Simulation summary

r2SCAN gives Nd4Zn12PbSnGe4 (Pmm2, no. 25) a V/N of 19.6 Å^3/atom.

r2SCAN+rVV10 predicts that Mg2CdTeSe2 (P63mc, no. 186) has a V/N of 28.9 Å^3/atom.

rev-vdW-DF2 predicts that SnTe2 (R-3m, no. 166) (at 2 gigapascals) has a V/N of 30.2 Å^3/atom.

r2SCAN+rVV10 predicts that AlSb (Pa-3, no. 205) has a V/N of 26.7 Å^3/atom. Measurements on AlSb (F-43m) find a volume of 28.86 Å³/atom (diffraction).

r2SCAN gives Ti2Pd8Sb (C2/m) a V/N of 15.6 Å^3/atom.

r2SCAN+rVV10 predicts that Cs6TlPb5Br18 (P-1) has a V/N of 39.0 Å^3/atom.

r2SCAN+rVV10 gives Tl2ThTe3 (P21/m, no. 11) a V/N of 37.3 Å^3/atom.

GFN1-xTB (tight binding) gives ordered Sn0.5Ge0.2Si0.3 (R3m, no. 160) a V/N of 27.6 Å^3/atom.

SOGGA predicts that Ta4GaGeC2 (P-6m2, no. 187) has a V/N of 13.9 Å^3/atom.

r2SCAN+U+rVV10 gives CaMn2Cl6 (C2/m, no. 12) a V/N of 24.2 Å^3/atom.

HISS gives ordered Sn0.6Si0.4 (I41/amd, no. 141) a V/N of 28.0 Å^3/atom.

PBEsol gives Cs2PbCl6 (P-3m1, no. 164) a V/N of 31.2 Å^3/atom. Experiment gives Cs2PbCl6 (Fm-3m) a volume of 31.38 Å³/atom (diffraction).

MACE-MPA-0 (machine-learned potential) predicts that ZrAgCuSn (F-43m, no. 216) has a V/N of 18.5 Å^3/atom.

r2SCAN+D4 predicts that Li2LuCu2Te4 (R-3m, no. 166) has a V/N of 26.0 Å^3/atom.

PBEsol predicts that Sc2NiZn (Amm2, no. 38) has a V/N of 17.2 Å^3/atom.

PET-OMat-S (machine-learned potential) gives Hf2BiN (P63/mmc) (remark: doubtful: it relaxed to a cell whose proportions differ from the given one's by over 8%) a V/N of 17.8 Å^3/atom.

r2SCAN gives CoNi2B (Pnma) a V/N of 9.2 Å^3/atom.

r2SCAN gives Sc2Ni7 (P63/mmc, no. 194) a V/N of 12.8 Å^3/atom.

PBEsol gives Li2SnGeSe3S (Cm) (-0.8% biaxial strain in the (100) plane) a V/N of 22.7 Å^3/atom.

r2SCAN+U predicts that CaPbFeAlO5 (P212121, no. 19) has a V/N of 12.8 Å^3/atom.

r2SCAN predicts that PbInAlF6 (P312, no. 149) has a V/N of 17.6 Å^3/atom.

PBEsol gives 8H-SiC (at 7.5 gigapascals) a V/N of 10.0 Å^3/atom. Measurements on SiC (8-layer polytype, P63mc) at ambient pressure find a volume of 10.34 Å³/atom (diffraction).

SCAN predicts that half-Heusler HfRhAs (F-43m) has a V/N of 18.0 Å^3/atom.

HSE06 gives BeCN2 (I-4m2, no. 119) (at 10 gigapascals) a V/N of 8.8 Å^3/atom.